DFT results

compound & space group & system & measured & functional & remark & volume [Å³ per atom] \\
\hline
scheelite-type HfSiO4 & I41/a & - & HfSiO4 (I41/amd): volume 10.73 Å³/atom (diffraction) & r2SCAN & - & 9.7 \\
HgMg4S5 & I-4 & - & - & PBEsol & - & 23.0 \\
monoclinic scandium titanium nitride Sc$_{3}$TiN$_{4}$ & P2/c, monoclinic & - & - & MACE-MPA-0 (machine-learned potential) & - & 10.9 \\
tetragonal Ta-Cu-Al compound TaCu$_{2}$Al$_{5}$ & I4/mmm, tetragonal & - & - & MACE-MPA-0 (machine-learned potential) & - & 14.4 \\
Al2BAs3 & P3m1 & at 4.5 GPa & - & WC & - & 18.9 \\
triclinic C$_{10}$H$_{18}$CaO$_{5}$ & P$\bar{1}$, triclinic & - & - & r2SCAN+rVV10 & - & 8.5 \\
NiAs-type CuSn & - & - & volume 19.33 Å³/atom (diffraction) & r2SCAN & - & 18.6 \\
Si2H2Cl4 & P21/c & +1.5% uniaxial strain along [001] & - & rVV10 & - & 22.4 \\
trigonal yttrium copper oxide YCu$_{3}$O$_{6}$ & P$\bar{3}$m1, trigonal & - & - & r2SCAN & - & 11.8 \\
monoclinic ordered CaIn$_{2}$Si$_{1.5}$Ge$_{0.5}$ & Cm, monoclinic & - & - & PBEsol & - & 23.8 \\
tetragonal lanthanum tin antimonide LaSnSb$_{2}$ & P4/mmm, tetragonal & - & - & r2SCAN+rVV10 & - & 27.9 \\
orthorhombic Ta-V-Rh compound Ta$_{3}$V$_{3}$Rh$_{2}$ & Pmm2, orthorhombic & - & - & r2SCAN & - & 15.3 \\
Ba2CaMgCd2Sb2As2 & Cm & - & - & PBEsol & - & 28.8 \\
hexagonal yttrium manganese oxide YMnO$_{3}$ & P6$_{3}$cm, hexagonal & - & volume 12.37 Å³/atom (180 K, diffraction) & PBEsol & - & 12.1 \\
rhombohedral Ba-Pt-Zn-In compound BaPtZnIn & R3m, rhombohedral & - & - & LDA & - & 25.0 \\
Cd8Te3Se5 & Cm & - & - & r2SCAN+rVV10 & - & 29.5 \\
cubic Mg-Nb-Cu compound MgNbCu$_{2}$ & Fm$\bar{3}$m, cubic & - & - & AM05 & - & 14.6 \\
L12 CrNi$_{3}$ & Pm$\bar{3}$m, cubic & +1% uniaxial strain along [001] & - & AM05 & - & 10.7 \\
monoclinic DyO$_{6}$PbRaTa & P2$_{1}$/c, monoclinic & - & - & r2SCAN & - & 15.4 \\
orthorhombic lanthanum yttrium bismuth antimonide La$_{2}$Y$_{2}$BiSb & Imma, orthorhombic & - & - & HSE06 & - & 31.8 \\
tetragonal Br$_{4}$GeRb$_{2}$ & I4/mmm, tetragonal & - & - & r2SCAN & - & 37.0 \\
trigonal Hf-Ru compound Hf$_{2}$Ru & P$\bar{3}$m1, trigonal & - & - & PBEsol & - & 17.8 \\
Ti9Hg3CN2 & P-3m1 & - & - & MACE-MPA-0 (machine-learned potential) & - & 14.6 \\
tetragonal Ca-Pb compound CaPb & P4/mmm, tetragonal & - & - & r2SCAN & - & 29.4 \\
tetragonal silver copper tantalum telluride AgCu$_{2}$TaTe$_{4}$ & P$\bar{4}$2m, tetragonal & - & - & r2SCAN+rVV10 & - & 27.6 \\
BaCa & P-3m1 & - & - & PET-OMat-S (machine-learned potential) & - & 51.8 \\
tetragonal Mg-In-Al compound Mg$_{2}$In$_{8}$Al & P4/mmm, tetragonal & - & - & r2SCAN & - & 24.5 \\
tetragonal Ge$_{2}$HfO$_{8}$Si & I$\bar{4}$m2, tetragonal & - & - & LDA & - & 10.3 \\
Sc2(TeO3)3 & Pnma & - & Sc2(TeO3)3 (P21/c): volume 14.97 Å³/atom (298 K, diffraction) & r2SCAN & - & 14.1 \\
trigonal cobalt germanide Co$_{5}$Ge & P$\bar{3}$m1, trigonal & - & - & r2SCAN & - & 11.3 \\
tetragonal potassium gallium tin sulfide KGaSnS$_{4}$ & I$\bar{4}$, tetragonal & -0.75% biaxial strain in the (001) plane & - & PET-MAD-S 1.6 (machine-learned potential) & - & 28.1 \\
MnNi3Ga2 & P-3m1 & - & - & HSE06 & doubtful & 12.4 \\